r2SCAN+rVV10 run on cesium copper tribromide (110) surface [C2221, no. 20], outermost layer Cs, subsurface Br finished: Cs surface-atom displacement along the outward normal, referenced to the slab center = -0.30 Å
PET-MAD-S 1.6 (machine-learned potential) run on Ga4ZnP4S [R3m, no. 160] finished: lowest optical phonon frequency at Γ (imaginary shown as negative) = 54.74 1/cm
HSE06 hybrid DFT run on CoBe3Se4 [I-42m, no. 121] finished: theoretical bandgap energy = 2.77 eV
r2SCAN meta-GGA run on spinel trinickel tetrasulfide finished: shear modulus G = 51 GPa, Young modulus = 132 GPa
MACE-MPA-0 (machine-learned potential) run on WZr2N3 [Immm, no. 71] finished: lowest optical phonon frequency at Γ (imaginary shown as negative) = -78.32 1/cm
AM05 run on La5Te [P4/mmm], on the lattice of Y5Te finished: density of states N(E) averaged over approximately E_F ± 0.2 eV = 1.309 states/eV per atom
r2SCAN meta-GGA run on Al3KGe2O9 [P63/mmc, no. 194] finished: theoretical bandgap energy = 4.65 eV
r2SCAN meta-GGA run on amorphous Te-Si-Ge (31 at.% Si and 20 at.% Ge, balance Te) (remark: a learned potential made the glass) finished: dielectric constant κ (static) = 16.140
r2SCAN meta-GGA run on ZrCu2Ca2S5 [C2/m, no. 12], temp. 300 K finished: phonon thermal conductivity = 1.6 W/mK, κ_lat without phonon-isotope scattering = 1.6 W/mK, polycrystalline lattice thermal conductivity (100 nm grain size) = 1.4 W/mK, lattice contribution to the thermal diffusivity = 0.83 mm²/s, isochoric volumetric heat capacity = 1.97 MJ/(m³ K), heat-capacity-weighted anharmonic phonon linewidth as a percentage of frequency = 4.7
r2SCAN meta-GGA run on AlInMgO4 [P4122, no. 91] finished: volume per atom = 11.0 Å³ per atom
r2SCAN meta-GGA run on Ho2Al3Si2 [C2/m] (remark: 4f levels left out) finished: theoretical bandgap energy = 0.00 eV; vs measured: band gap 0 eV (metallic, no gap)
r2SCAN+rVV10 run on HgB2F6 [C2/c, no. 15] finished: heat of formation = -2.61 eV per atom
MACE-MPA-0 (machine-learned potential) run on CdZn4O5 [R3m], +3% biaxial strain in the (0001) plane finished: lowest optical phonon frequency at Γ (imaginary shown as negative) = 42.76 1/cm
r2SCAN meta-GGA run on In4Zn3AgLa2 [P-4m2, no. 115] finished: main component V_zz of the EFG tensor at La = 5.30 ×10²¹ V/m², EFG asymmetry parameter η at the La site = 0.36, absolute value of eQV_zz/h at the lanthanum nucleus = 26.4 MHz, La NQR frequency ν_NQR (highest line) = 5.58 MHz, main component V_zz of the EFG tensor at Ag = -4.00 ×10²¹ V/m², EFG asymmetry parameter η at the Ag site = 0.00
AM05 run on SrCuSe2 [Cmcm], +1.2% biaxial strain in the (001) plane finished: density of states N(E) averaged over approximately E_F ± 0.2 eV = 0.144 states/eV per atom
HSE06+D3 run on GaSeF [Pnnm, no. 58], freestanding sheet, 2 layers thick finished: surface ionisation energy = 8.43 eV
r2SCAN + SOC run on vanadyl phosphate [P4/n, no. 85] finished: intrinsic electrical conductivity divided by the relaxation time at 900 K = 0.00012 ×10¹⁸ per Ω m s
r2SCAN+rVV10 run on Ac2NI2Cl [Ibam], at 600 K finished: single-grain lattice thermal conductivity κ_l (a axis, 100 nm grain) = 0.52 W/mK, lattice contribution to the thermal conductivity along b within one grain of size 100 nm = 0.35 W/mK, lattice contribution to the thermal conductivity along c within one grain of size 100 nm = 1.4 W/mK
r2SCAN+rVV10 run on WTe2(001)/HfGeO4(112) interface finished: minimum atom–atom distance between film and substrate = 2.92 Å, interface dipole Δ = -0.90 eV
HSE06+D3 run on CaN2Cl2 [C2/m, no. 12], biaxially strained by +1.6% in the (001) plane finished: lowest optical phonon frequency at Γ (imaginary shown as negative) = 30.41 1/cm
r2SCAN+rVV10 shifted to the HSE06 gap run on Tl2LiPS4 [Fddd, no. 70] finished: photon energy at which the direct absorption coefficient reaches 1 μm⁻¹ = 2.95 eV, theoretical blueshift of the absorption onset from the bandgap = 0.21 eV, photon energy at which the direct absorption coefficient reaches 10 μm⁻¹ = 3.64 eV, α_dir(589 nm) = 0.00 per μm, ideal solar conversion efficiency of a 0.5 micron thick PV cell without phonon-assisted absorption = 5.0 %
r2SCAN+rVV10 run on AlLa2Te [Cmcm, no. 63] finished: energy above hull (E_hull) = 36 meV/atom, cohesive energy = 4.80 eV per atom, density ρ = 5.60 g cm⁻³, formation energy E_f calculated with spin–orbit coupling (SOC) = -1.117 eV per atom
r2SCAN meta-GGA run on In2YCa3 [Pmc21, no. 26] finished: volume per atom = 30.9 Å³ per atom
r2SCAN meta-GGA run on PtNiSrSi2 [I-4m2, no. 119] finished: plasma frequency ω_p = 5.15 eV, RMS Fermi velocity = 5.71 ×10⁵ m/s, electrical resistivity times electron MFP = 11.0 ×10⁻¹⁶ Ω m², ħω_p,min = 4.97 eV, maximum plasma energy ħω_p = 5.24 eV, best-axis ρλ = 9.97 ×10⁻¹⁶ Ω m²
HSE06 hybrid DFT run on nickel [Fm-3m, no. 225], substitutional Ga atom, sublattice concentration 1/27 (remark: doubtful: the cells may be in different spin or electronic states, so their differences needn't come from the stated change) finished: substitutional energy = -2.84 eV
r2SCAN meta-GGA run on ScK5O4 [Pmmn, no. 59], temp. 300 K finished: frequency at which the normalised accumulated lattice thermal conductivity for 100 nm crystallites reaches 50% = 52 1/cm, frequency at which the normalised accumulated lattice thermal conductivity for 100 nm crystallites reaches 90% = 156 1/cm
r2SCAN meta-GGA run on Mg2In8Sn [C2/m] finished: DOS(E_F) (with SOC) = 0.43 per eV per atom
r2SCAN meta-GGA run on Cu3Ag2Al2 [C2/m] finished: main component V_zz of the EFG tensor at Ag = -2.17 ×10²¹ V/m², EFG asymmetry parameter η at the Ag site = 0.11, main component V_zz of the EFG tensor at Al = 0.31 ×10²¹ V/m², EFG asymmetry parameter η at the Al site = 0.42, absolute value of eQV_zz/h at the aluminum nucleus = 1.09 MHz, Al NQR frequency ν_NQR (highest line) = 0.318 MHz
r2SCAN with HSE06 band edges run on ZrSr6O8 [Fm-3m, no. 225], Sr-site vacancy, at the defect's most favorable μ limit finished: defect formation energy at the valence band maximum (q = +1) = 2.95 eV, defect formation energy at the valence band maximum (q = -1) = 4.34 eV, defect formation energy at the valence band maximum (q = -2) = 5.90 eV
r2SCAN meta-GGA run on Co2ZrGe2 [I4/mmm], -1.6% biaxial strain in the (110) plane finished: lowest optical phonon frequency at Γ (imaginary shown as negative) = 145.5 1/cm
r2SCAN meta-GGA run on CaCoPN [P4/nmm] finished: ε_2 at 3 eV excluding the intraband (Drude) term = 7.0, ε_2 at 5 eV excluding the intraband (Drude) term = 5.4
r2SCAN meta-GGA run on PtYCa2O6 [P21/c, no. 14] finished: elastic constant C44 = 66.3 GPa, elastic constant C55 = 47.8 GPa, elastic constant C66 = 70.2 GPa, elastic constant C15 = -2.9 GPa, elastic constant C25 = 7.4 GPa, elastic constant C35 = -3.8 GPa